{"compound": "CeLi2S3", "space_group": "C2/c, No. 15", "method": "DFT (r2SCAN)", "formation energy [eV atom⁻¹]": -1.77}
{"compound": "Hg3TlSb2Br3", "space_group": "Pbcm, No. 57", "method": "r2SCAN+rVV10", "formation energy [eV atom⁻¹]": -0.46}
{"compound": "Zr2CuGeSi3", "space_group": "Cmcm", "method": "DFT (r2SCAN)", "formation energy [eV atom⁻¹]": -0.59}
{"compound": "Ga2Ru4ScHf5", "space_group": "I4/mmm, No. 139", "method": "r2SCAN+D3(BJ)", "formation energy [eV atom⁻¹]": -0.70}
{"compound": "Ag2CuSc", "space_group": "I-4m2, No. 119", "method": "DFT (r2SCAN)", "formation energy [eV atom⁻¹]": -0.14}
{"compound": "ZnAl2SnN4", "space_group": "I-42m", "method": "DFT (r2SCAN)", "formation energy [eV atom⁻¹]": -0.82}
{"compound": "ZnBr3", "space_group": "C2, No. 5", "method": "WC", "remark": "doubtful: it includes the strain energy of another functional's geometry", "formation energy [eV atom⁻¹]": -0.79}
{"compound": "Cr3Ga", "space_group": "Fm-3m", "experiment": "Cr3Ga (Pm-3n): formation enthalpy -47.1 kJ/mol (by high-temperature direct synthesis calorimetry)", "method": "DFT (r2SCAN)", "formation energy [eV atom⁻¹]": -0.05}
{"compound": "hexagonal gadolinium disilicide", "method": "DFT (r2SCAN)", "formation energy [eV atom⁻¹]": -0.57}
{"compound": "Al4ScCa", "space_group": "Pmma, No. 51", "method": "SevenNet-l3i5 (machine-learned potential)", "formation energy [eV atom⁻¹]": -0.39}
{"compound": "C12H20AuN3Se", "space_group": "P-1, No. 2", "method": "r2SCAN+rVV10", "formation energy [eV atom⁻¹]": -0.07}
{"compound": "potassium carbodiimide", "space_group": "C2/m, No. 12", "method": "SCAN", "remark": "doubtful: it includes the strain energy of another functional's geometry", "formation energy [eV atom⁻¹]": -0.61}
{"compound": "ordered Mg0.2Zn0.8S0.4Se0.6", "space_group": "R3m, No. 160", "method": "DFT-LDA", "remark": "doubtful: it includes the strain energy of another functional's geometry", "formation energy [eV atom⁻¹]": -0.82}
{"compound": "Ag7Na6", "space_group": "R-3m, No. 166", "method": "optB88-vdW", "formation energy [eV atom⁻¹]": -0.10}
{"compound": "Ge5S2Se6Te2", "space_group": "P3m1", "method": "DFT-LDA", "remark": "doubtful: it includes the strain energy of another functional's geometry", "formation energy [eV atom⁻¹]": -0.09}
{"compound": "LiZrNO", "space_group": "P-6m2", "method": "DFT (r2SCAN)", "formation energy [eV atom⁻¹]": -2.33}